- Li3AlB2O6 (P-1, Z = 2, diffraction): cell volume (experimental) 230 Å³
- LiAgH6C6N4 (P21/c, 72 atoms per cell, 200 K, diffraction): cell volume (experimental) 1011 Å³
- Mn3Ni2Si (Fd-3m, Z = 16, polycrystal, powder X-ray diffraction): cell volume (experimental) 1244 Å³
- LuN (rock salt, Fm-3m, 8 atoms per cell): cell volume (experimental) 107.6 Å³